Calculated properties

With HSE06 + spin-orbit coupling, we obtain for n-type conduction in SrAgAlF<sub>6</sub> (space group P-31c, #163) a highest power factor over relaxation time (300 K) of 3.1 ×10¹⁰ W/(m K² s) and a highest power factor over relaxation time (900 K) of 17 ×10¹⁰ W/(m K² s). Calculations on aluminum arsenide (space group Pbam, #55) with r2SCAN+rVV10 yield a volume of 23 Å³ per atom. As measured, AlAs (F-43m) has a volume of 22.67 Å³/atom (diffraction). With r2SCAN, we obtain for CdZn<sub>4</sub>Se<sub>5</sub> (space group R3m, #160) a lowest optical phonon at the zone centre (negative if imaginary) of 30.69 cm⁻¹. Calculations on Zn<sub>2</sub>Fe<sub>7</sub>O<sub>12</sub> (space group I4<sub>1</sub>/amd, #141) (element: Fe) with PBEsol+U+V (U and V by linear response) yield a largest moment of an atom by PBEsol+U+V of 3.96 μB. With PBEsol, we obtain for Cr<sub>Zn</sub> in wurtzite zinc sulfide (12.5% Cr doping) a net spin moment of the cell of 4 μB and a largest spin moment on one atom of 3.271 μB. With r2SCAN + spin-orbit coupling, we obtain for n-type conduction in Cu<sub>2</sub>GeO<sub>3</sub> (space group Imm2, #44) (remark: The undoped crystal's own electrons and holes change the coefficient by 10 μV/K or more up to 10¹⁹ per cm³ at 300 K, up to 10²⁰ at 600 K and up to 10²⁰ at 900 K, and the second set's often at heavier doping and lower temperature too. Those values hang on the gap, and on giving electrons and holes the same relaxation time. r2SCAN can close a real gap. HSE06 gives these bands a gap of 1.30 eV) a Seebeck coefficient at 300 K (doping 1e+18 per cm³) of -79 μV/K, a Seebeck coefficient at 300 K (doping 1e+19 per cm³) of -86 μV/K and a Seebeck coefficient at 300 K (doping 1e+20 per cm³) of -55 μV/K. With r2SCAN, we obtain for the amorphous SiO<sub>2</sub>/largely crystalline HfO<sub>2</sub> stack with an Sr–Lu oxide layer, 75% Sr and 25% Lu (remark: a learned potential made the glass) a threshold shift of -1.041 V, an added thickness of 2.525 Å and an energy per cation from its crystalline oxide of -0.833 eV. With PET-OMAD-S+D3(BJ) (machine-learned potential), we obtain for Li<sub>4</sub>BaSb<sub>2</sub> (space group C2/m, #12) a volume of 22 Å³ per atom. Calculations on Zr<sub>5</sub>VNb<sub>6</sub> (space group Imm2, #44) with r2SCAN+D3(BJ) yield a density of states within about 0.4 eV of the Fermi level of 1.395 states/eV per atom. Calculations on NaAgCeCl6 (space group P-31c) with r2SCAN+rVV10 shifted to the HSE06 gap yield a refractive index at 589 nm (across c) of 2.52 and a refractive index at 589 nm (along c) of 2.04. Calculations on Mg2KAlTe4 (space group I-42m) with HSE06 yield a density of 3.714 g/cm³, a mean distance to the nearest neighbour of 2.757 Å, a lattice constant a of 7.236 Å, a lattice constant c of 10.68 Å and a mean distance from the K site to its 4 nearest neighbours of 3.347 Å. Calculations on cadmium pyrovanadate (space group C2/m, #12) with PET-OMAD-S (machine-learned potential) yield a lowest optical phonon at the zone centre (negative if imaginary) of 78.29 cm⁻¹. Calculations on Sr3In2Sn4 (space group C2/m) with r2SCAN yield an interband ε2 (0.5 eV) of 28, an interband ε2 (0.75 eV) of 12, an interband ε2 (1 eV) of 9.9, an interband ε2 (1.25 eV) of 11, an interband ε2 (1.5 eV) of 13 and an interband ε2 (2 eV) of 16. With r2SCAN+D3(BJ), we obtain for GaSbSe4 (space group P-42c) (on the lattice of GaPSe4) a lowest optical phonon at the zone centre (negative if imaginary) of 44.95 cm⁻¹. With PBEsol, we obtain for Ge2Si2C (space group R3m) (+2.4% biaxial strain in the (0001) plane) a lowest optical phonon at the zone centre (negative if imaginary) of 50.45 cm⁻¹. With r2SCAN+rVV10, we obtain for AgCu(NH<sub>3</sub>)<sub>4</sub>(SCN)<sub>3</sub> (space group C2/m, #12) a mean Bader charge (Ag) of 0.44 e, a mean Bader charge (Cu) of 1.10 e, a mean Bader charge (C) of 0.53 e, a mean Bader charge (N) of -1.26 e, a mean Bader charge (H) of 0.43 e and a mean Bader charge (S) of 0.18 e. With r2SCAN, we obtain for LaCo2SiP (space group I4mm) a mean Bader charge (La) of 1.53 e, a mean Bader charge (Co) of -0.23 e, a mean Bader charge (Si) of -0.14 e and a mean Bader charge (P) of -0.92 e. With r2SCAN+U, we obtain for Ba<sub>2</sub>CaCuSb<sub>2</sub>F<sub>14</sub> (space group C2/c, #15) a sizes of spin moments (with spin-orbit coupling, Cu) of 0.78 μB and a net spin moment (with spin-orbit coupling) of 1.00 μB per formula unit. Calculations on CaFe<sub>4</sub>Sn<sub>6</sub> (space group I-42m, #121) with r2SCAN yield an elastic constant (C11) of 124 GPa, an elastic constant (C12) of 21.4 GPa, an elastic constant (C13) of 42.5 GPa, an elastic constant (C33) of 120 GPa, an elastic constant (C44) of 41.8 GPa and an elastic constant (C66) of 22.2 GPa. Calculations on C<sub>20</sub>H<sub>20</sub>Cl<sub>14</sub>Hg<sub>3</sub>N<sub>4</sub> (space group P-1, #2) with r2SCAN+rVV10 yield an energy above hull of 191 meV/atom, a cohesive energy of 4.24 eV/atom, a density of 2.68 g/cm³ and a formation energy with spin-orbit coupling of -0.295 eV/atom. Calculations on LiScSe2 (space group P3m1) with PBEsol yield a static dielectric constant of 16. Calculations on V<sub>2</sub>Cu (space group P2<sub>1</sub>/m, #11) with OFR2 yield a volume of 12 Å³ per atom. Calculations on perovskite samarium manganite with r2SCAN+U yield a mean phonon frequency (Sm) of 137 cm-1, a mean phonon frequency (Mn) of 287 cm-1 and a mean phonon frequency (O) of 407 cm-1. With r2SCAN+U, we obtain for MnAlF<sub>5</sub> (space group Cmcm, #63) an elastic constant (C11) of 228 GPa, an elastic constant (C12) of 62.0 GPa, an elastic constant (C13) of 58.4 GPa, an elastic constant (C22) of 134 GPa, an elastic constant (C23) of 80.6 GPa and an elastic constant (C33) of 116 GPa.